Compound	Symmetry	System	Functional	Result	experimental value
Lu5Ge3	P63/mcm, no. 193	-	BLYP	lattice parameter along the a axis 8.372 Å; c-axis length 6.344 Å	a = 8.24, c = 6.17 Å (hexagonal)
LaLuCu2O5	Cm	+2.4% uniaxial strain along [010]	DFT (r2SCAN)	lattice parameter along the a axis 12.63 Å; cell parameter along the b axis 4.044 Å; c-axis length 4.922 Å; D_calc 7.385 g cm⁻³; average nearest-neighbor distance 1.998 Å; shortest bond length from Lu to its first coordination sphere 2.207 Å	-
ordered In0.5Ga0.5Te0.5S2.5	P1, no. 1	-	DFT (PBEsol)	lattice parameter along the a axis 6.430 Å; cell parameter along the b axis 6.579 Å; c-axis length 6.697 Å; D_calc 3.748 g cm⁻³; average nearest-neighbor distance 2.309 Å	-
K2HF	R-3m, no. 166	-	hybrid DFT (HSE06)	lattice parameter along the a axis 3.887 Å; c-axis length 19.09 Å; D_calc 1.959 g cm⁻³; average nearest-neighbor distance 2.732 Å; smallest interatomic separation 2.712 Å	-
Mg3Sn3Se2Te4	C2/m, no. 12	+3% uniaxial deformation along [001]	hybrid DFT (HSE06)	lattice parameter along the a axis 18.50 Å; cell parameter along the b axis 4.252 Å; c-axis length 8.898 Å; D_calc 5.372 g cm⁻³; average nearest-neighbor distance 2.886 Å; shortest bond length from Te to its first coordination sphere 2.921 Å	-
Ag7In	Fm-3m, no. 225	magnesium on the indium site, sublattice concentration 1/4	DFT (r2SCAN)	lattice parameter along the a axis 8.274 Å; average distance from the impurity site to the 12 nearest atoms 2.900 Å; per-atom volume change ΔV/V_0 -0.525 %	-
Ca2N	R-3m, no. 166	-	HSEsol	lattice parameter along the a axis 3.565 Å; c-axis length 19.198 Å	a = 3.624, c = 19.1 Å (powder diffraction)
Ce3Al	P63/mmc	-	r2SCAN+D3	lattice parameter along the a axis 6.697 Å; c-axis length 5.265 Å	a = 7.04, c = 5.451 Å (α, hexagonal)
CsCl-type HoRh	-	-	rVV10	lattice parameter along the a axis 3.432 Å	a = 3.377 Å (CsCl type, 298 K)
ordered Ge0.5Si2.5N4	F-43m, no. 216	at 6 GPa	DFT (r2SCAN)	lattice parameter along the a axis 7.761 Å; D_calc 4.620 g cm⁻³; average nearest-neighbor distance 1.820 Å; shortest bond length from Ge to its first coordination sphere 1.833 Å; largest Ge–ligand distance in the first coordination shell 1.833 Å; volume change -1.862 %	-
ordered Hf0.5Ti0.5S2	P21, no. 4	-	hybrid DFT (HSE06)	lattice parameter along the a axis 5.943 Å; cell parameter along the b axis 6.165 Å; c-axis length 6.210 Å; D_calc 5.240 g cm⁻³; average nearest-neighbor distance 2.434 Å; ∠(a, c) of the conventional cell 98.97 degrees	-
Ga3PAs2	C222, no. 21	tin on the gallium site (next to 2 As and 2 P), 16.7% Sn substitution	DFT (r2SCAN)	lattice parameter along the a axis 5.707 Å; cell parameter along the b axis 17.05 Å; c-axis length 5.706 Å; average distance from the impurity site to the 4 nearest atoms 2.614 Å; per-atom volume change ΔV/V_0 5.745 %	-
TaN	P63/mmc, no. 194	-	DFT (r2SCAN)	lattice parameter along the a axis 2.952 Å; c-axis length 5.643 Å; average distance from the Ta site to its 6 nearest neighbors 2.213 Å	a = 3.048, c = 4.918 Å (diffraction)
trigonal Li2ZrF6	-	-	SCAN	lattice parameter along the a axis 4.930 Å; c-axis length 4.631 Å	a = 4.97, c = 4.66 Å
ordered Cs0.5Rb0.5Te	Pmc21, no. 26	-	hybrid DFT (HSE06)	lattice parameter along the a axis 4.989 Å; cell parameter along the b axis 6.198 Å; c-axis length 11.45 Å; D_calc 4.444 g cm⁻³; average nearest-neighbor distance 3.278 Å; shortest bond length from Rb to its first coordination sphere 3.696 Å	-
YBO2Se	Cmc21, no. 36	sulfur on the oxygen site (next to 2 B), sublattice concentration 1/12	DFT (r2SCAN)	lattice parameter along the a axis 5.627 Å; cell parameter along the b axis 16.64 Å; c-axis length 4.160 Å; average distance from the impurity site to the 2 nearest atoms 1.844 Å; per-atom volume change ΔV/V_0 -0.418 %	-